Computed values

[optB86b-vdW] Sc3Ir [Cmcm]: average volume per atom = 20.8 Å3/atom
[BEEF-vdW] CsNa2H2F [Immm], neutral fluorine vacancy (VF), 30-atom cell, chemical potentials of the pure elements (remark: doubtful: it includes the strain energy of another functional's geometry): E_form = 6.38 eV
[DFT (r2SCAN)] Sc3Zr [Imm2]: resistivity × MFP, worst axis = 25.9 ×10⁻¹⁶ Ω m², current spin polarization = 14 %
[DFT (r2SCAN)] YZrMo4 [F-43m]: formation energy from the elements = 0.03 eV/atom
[a learned potential (on structures that it relaxed and DFT didn't)] HoTiO3Cl [C2/m], ion: O, by: vacancy, directions: 1: diffusion barrier of oxygen vacancies along the easiest route, computed with a machine-learning force field (MLFF) = 0.41 eV
[DFT (PBEsol)] Pd3Pb [Pm-3m]: formation energy from the elements = -0.30 eV/atom; vs measured: formation enthalpy -118.4 kJ/mol (high-temperature direct synthesis calorimetry)
[r2SCAN with spin–orbit coupling] KTaB2O6 [Pmn21], holes: thermopower at 900 K for a doping level of 1e+18 cm⁻³ = 801 uV/K, thermopower at 900 K for a doping level of 1e+19 cm⁻³ = 603 uV/K, thermopower at 900 K for a doping level of 1e+20 cm⁻³ = 404 uV/K, thermopower at 900 K for a doping level of 1e+21 cm⁻³ = 205 uV/K
[r2SCAN+rVV10] K2Sb4S7 [C2/c]: average volume per atom = 26.9 Å3/atom; vs measured: volume 27.20 Å³/atom (diffraction)
[r2SCAN+rVV10] K3Ce3TiS8 [R-3m]: K 3p electron count per atom (filled states) = 6.0, occupied K 3p band centre relative to EF = -14.38 eV, Ce 5d electron count per atom (filled states) = 1.7, Ti 3d electron count per atom (filled states) = 2.4
[the study of a defect (r2SCAN, against HSE06's band edges, with one trapped carrier's self-interaction removed)] Pb2Ti4O9F2 [C2/m], aluminum dopant on a titanium site (AlTi): mid-gap defect formation energy in the most favourable chemical-potential limit = 0.27 eV, acceptor-related emission peak energy = 1.91 eV
[hybrid DFT (HSE06)] Cs2Na2HgP2 [R-3m] (remark: without LO-TO splitting): highest phonon wavenumber at q = 0 (without LO–TO splitting) = 338 cm⁻¹
[DFT (r2SCAN)] Cr3SnN [P-4m2]: ZPE-induced relative change in equilibrium volume = 0.70 % of volume, average atomic volume at 300 K = 14.05 Å3/atom, crystal density (300 K) = 6.82 g/cm³, bulk modulus without zero-point or thermal effects = 112 GPa, bulk modulus of elasticity at 0 K = 110 GPa, bulk modulus of elasticity at 300 K = 108 GPa
[r2SCAN with HSE06 band edges] sodalite-type Mg4P6N12S, nitrogen self-interstitial (N(i)): ZPL energy for hole capture by the -1 charge state = 3.42 eV, E_rel (h⁺ capture at q = -1) = 1.33 eV, avg. phonon energy (h⁺ capture at q = -1) = 52 meV, HR factor S, lower limit (h⁺ capture, charge state -1) = 25.7, classical hole capture barrier (q = -1) = 0.82 eV, peak emission energy Eem for hole capture at charge -1 (if radiative) = 2.09 eV
[r2SCAN+rVV10] K2CuTaSe4 [Fddd]: C11 = 73.6 GPa, C12 = 15.4 GPa, C13 = 14.4 GPa, C22 = 32.8 GPa, C23 = 9.8 GPa, C33 = 37.6 GPa
[r2SCAN+U and HSE06] CaNi3(P2O7)2 [P21/c]: strongest infrared line wavenumber = 999 cm⁻¹, IR intensity of the most intense mode = 1950 km/mol, total infrared intensity = 14800 km/mol, wavenumber of the highest-lying longitudinal polar phonon = 1240 cm⁻¹
[r2SCAN+rVV10] a-Al2O3-ZrO2-GeO2 (38 mol% GeO2 and 22.7 mol% Al2O3, balance ZrO2) (remark: a learned potential made the glass): ρ = 4.272 g/cm³, Young's modulus = 102.174 GPa, ⟨CN_cation⟩ = 5.090, mean bond length ⟨d⟩ = 1.932 Å, formation energy E_f = -2.848 eV/atom
[HSE06+D3(BJ)] W2Mo2S7Se [P3m1], under biaxial strain of +1.5% in the (0001) plane: average volume per atom = 17.4 Å3/atom
[DFT (r2SCAN)] CoSi3P3 (100) surface [P21], outermost layer a half layer of Si, subsurface 2 P, Si and Si: workfunction = 5.03 eV
[DFT (r2SCAN)] Ti2CoPt [P4/mmm] (remark: metallic, and in good metals electrons carry most of the heat): bulk modulus divided by modulus of rigidity = 2.49, compressional wave velocity = 5.12 km/s, speed of sound (transverse waves) = 2.62 km/s, average sound velocity = 2.94 km/s, θD = 359 K, amorphous limit of the lattice thermal conductivity = 0.97 W/(m K)
[r2SCAN shifted to the HSE06 gap] HfNb3O6 [R-3]: calculated absorption onset relative to the band gap = 0.23 eV, direct absorption edge (α = 10 μm⁻¹) = 2.96 eV, direct optical absorption coefficient α at λ = 589 nm = 0.00 per μm, ideal PCE at 0.5 μm absorber thickness (direct transitions only) = 15.4 %
[HSE06 with spin–orbit coupling] BaLaCuSeS2 [Cmcm], electrons: thermopower at 600 K for a doping level of 1e+18 cm⁻³ = -526 uV/K, thermopower at 600 K for a doping level of 1e+19 cm⁻³ = -329 uV/K, thermopower at 600 K for a doping level of 1e+20 cm⁻³ = -148 uV/K
[strained cells' levels (r2SCAN, without spin-orbit coupling)] Cu2ZnGeTeS3 [Cm]: deformation potential constant for holes = 2.1 eV
[HSE06 with spin–orbit coupling] LiLaO2 [P21/c], hole transport: thermopower at 600 K for a doping level of 1e+18 cm⁻³ = 734 uV/K, thermopower at 600 K for a doping level of 1e+19 cm⁻³ = 536 uV/K, thermopower at 600 K for a doping level of 1e+20 cm⁻³ = 340 uV/K, thermopower at 600 K for a doping level of 1e+21 cm⁻³ = 160 uV/K
[DFT (r2SCAN)] Ti2PdAl [P4/mmm]: minimum Pd–Al interatomic distance = 2.75 Å, shortest Ti–Ti distance = 2.75 Å